DFT results

Crystal  Space group  Case  Method  Remark  Result  measured
Ca5Ni2N6  I4/mmm  -  r²SCAN  -  density 3.44 g/cm^3; energy relative to competing phases 57 meV atom⁻¹; cohesive energy (E_coh) 4.47 eV atom⁻¹; DOS at EF 0.18 per eV per atom  -
magnesium-doped CuAlO2 with a dopant concentration of 10^20.58 cm⁻³, annealed at 550 °C after growth at 1100 °C, an anion share of 0.6, a copper share of 1 and a hydrogen partial pressure of 10^−0.5 bar  -  -  HSE06 defect energies in mass-action equilibrium  hydrogen from H2 or its compound with the anion, whichever gives it the lower chemical potential  log10 of the free hole concentration p in cm⁻³ 18.14; base-10 logarithm of the compensating charge per cubic centimeter 14.58  -
Ga2Li  Fm-3m  -  r²SCAN  -  lowest q = 0 optical phonon frequency ν_opt (minus sign if imaginary) 105.3 cm-1  -
TiCCl5F3  P-1  -  r2SCAN+rVV10  -  formation energy -1.70 eV atom⁻¹  -
Pd/Rh/Ir(111) at −2% strain  -  -  VASP (RPBE)  -  d-band centroid -2.00 eV; E_exch with layer 2 (minimum) 0.49 eV; deviation of OH above the scaling line 0.11 eV; η_ORR 0.586 V  -
CsF5  I4/mmm  -  r²SCAN  -  density 3.66 g/cm^3; energy relative to competing phases 15 meV atom⁻¹; cohesive energy (E_coh) 1.90 eV atom⁻¹  -
GaAuDy  Pnma  -  PBE  -  formation energy -0.82 eV atom⁻¹  -
AuCu3-type In3Sc  Pm-3m  -  rSCAN  doubtful  average Fermi velocity 6.605 10⁵ m/s  -
PdCdRb2Cl6  Fm-3m  -  r2SCAN+rVV10  -  V/N 26.2 Å3/atom  -
AlB2-type TiB2  P6/mmm  +2.4% uniaxial strain along [1-100]  PBEsol  -  lowest q = 0 optical phonon frequency ν_opt (minus sign if imaginary) 501.8 cm-1; electron-phonon coupling constant λ 0.104; 300 K electron mean free path 42.28 nm  -
Ru2MgSc3  P4/mmm  -  r²SCAN  -  density 5.29 g/cm^3; energy relative to competing phases -21 meV atom⁻¹; cohesive energy (E_coh) 4.89 eV atom⁻¹; DOS at EF 0.60 per eV per atom  -
6H-PbI2  P3m1  -  r2SCAN+rVV10  -  V/N 42.4 Å3/atom  volume = 41.84 Å³/atom (diffraction)
Sr5Br8  P4/n  -  r²SCAN  -  V/N 34.9 Å3/atom  -
Os4PrB4  P4_2/nmc  -  PBE  -  density 14.15 g/cm^3; energy relative to competing phases 145 meV atom⁻¹; DOS at EF 0.53 per eV per atom  -
MgCu2O4  C2/c  -  r²SCAN  -  calculated electronic band gap 0.60 eV  -
AgRbSb2Te4  R-3m  -  r2SCAN+rVV10  -  static dielectric constant ε0 73.3  -